Computed values

crystal & symmetry & system & observed & functional & remark & result \\
\hline
monoclinic Zn$_4$Pd$_2$Ba$_3$ & C2/m, no. 12 & - & - & r2SCAN & - & partial DOS of Ba 5d states at E$_F$ per eV and Ba atom 0.98; partial DOS of Pd 4d states at E$_F$ per eV and Pd atom 0.14; partial DOS of Zn 3d states at E$_F$ per eV and Zn atom 0.006 \\
tetragonal AlNi$_6$Te$_2$ & I4mm, no. 107 & - & - & the RPA on formation and cohesion (on r²SCAN's orbitals) & - & formation energy E$_f$ at the RPA level -0.26 eV atom⁻¹; cohesive energy in the random-phase approximation 3.95 eV atom⁻¹ \\
tetragonal Bi$_2$RhSc & P4/nmm, no. 129 & - & - & r2SCAN & - & density of states at the Fermi level 0.52 per eV per atom \\
monoclinic ordered Ba$_{0.5}$Sr$_{0.25}$Ca$_{0.25}$O & P2/m, no. 10 & - & - & r2SCAN & - & C$_{44}$ 49.9 GPa; C$_{55}$ 50.8 GPa; C$_{66}$ 43.8 GPa; C$_{15}$ -3.7 GPa; C$_{25}$ 3.2 GPa; C$_{35}$ -0.2 GPa \\
rhombohedral Nb$_3$ZrO$_6$ & R$\bar{3}$, no. 148 & - & - & HSE06 + spin-orbit coupling & - & intrinsic electrical conductivity divided by the relaxation time at 900 K 5.4e-05 ×10¹⁸ per Ω m s \\
triclinic CaI$_4$ & P$\bar{1}$, no. 2 & - & - & r²SCAN+rVV10 & - & volume per atom 40 Å³/atom \\
SnSe2 on MoTe2 & - & - & - & HSE06 with r²SCAN's spin-orbit shift & unreliable, as it has next to no gap & calculated energy gap of MoTe$_2$ 1.37 eV; calculated energy gap of SnSe$_2$ 1.45 eV \\
tetragonal CdBe$_4$Te$_5$ & I$\bar{4}$m2, no. 119 & +0.8% [001] uniaxial strain & - & r2SCAN & - & wavenumber of the lowest-lying optical phonon at the Brillouin zone centre (negative if imaginary) 40.95 cm⁻¹ \\
La4FeO8 & Cmmm & - & - & r²SCAN+U & - & E$_{hull}$ 82 meV atom⁻¹; volumetric mass density 6.73 g/cm^3 \\
tetragonal In$_2$MgTe$_4$ & I$\bar{4}$2m, no. 121 & - & - & r²SCAN+rVV10 & - & magnitude of the In quadrupole coupling constant 19.2 MHz; highest In NQR frequency 3.19 MHz; electric field gradient (EFG) V$_{zz}$ at tellurium nuclei -32.6 ×10²¹ V/m²; EFG asymmetry parameter η at the Te site 0.54 \\
Hf3Zr3CN3 & P1 & neutral Hf vacancy (site 3 of 3), 30-atom cell, from the pure elements & - & PBEsol & - & ΔE$_f$ 3.2 eV \\
K2CaCdP2 & Ibam & - & - & r²SCAN+rVV10 & - & ratio of bulk modulus to shear modulus 1.85; longitudinal acoustic velocity 4.24 km s⁻¹; transverse sound velocity 2.37 km s⁻¹; average sound velocity 2.64 km s⁻¹; T$_{Debye}$ 259 K; κ$_{ph}$,min 0.54 W/mK \\
monoclinic W$_2$Sr$_3$O$_9$ & C2/c, no. 15 & Sr$_\text{i}$ & - & r²SCAN with HSE06 band edges & further charges may be stable & trap level E$_t$ − E$_v$ (1+/2+) 3.61 eV; trap depth E$_c$ − E$_t$ (1+/2+) 0.69 eV \\
tetragonal SnCdCuAgSe$_4$ & I$\bar{4}$, no. 82 & Al$_\text{Sn}$, optimal growth conditions for forming the defect & - & r²SCAN+rVV10 with HSE06 band edges & - & formation energy for E$_F$ in the middle of the band gap 0.45 eV \\
a-C$_{80}$H$_{20}$ (2.310 g/cc) & - & - & - & r²SCAN+rVV10 & a learned potential made the glass; this method failed its lab check; its conductivities tend to be low & thermal conductivity at 100 K from Allen-Feldman theory 0.404 W/mK; thermal conductivity at 150 K from Allen-Feldman theory 0.722 W/mK; thermal conductivity at 200 K from Allen-Feldman theory 1.03 W/mK; thermal conductivity at 250 K from Allen-Feldman theory 1.31 W/mK; thermal conductivity at 400 K from Allen-Feldman theory 1.90 W/mK; thermal conductivity at 500 K from Allen-Feldman theory 2.14 W/mK \\
B2 SrO & - & - & SrO (Fm-3m): band gap = 5.7 eV, density = 4.9 g/cm³; SrO (NaCl structure, Fm-3m): smallest direct gap = 5.79 eV (2 K, at X) & PBE0 & - & calculated E$_g$^dir 5.12 eV; calculated band gap in the presence of spin-orbit coupling 5.07 eV; volumetric mass density 5.78 g/cm^3; energy relative to competing phases 406 meV atom⁻¹ \\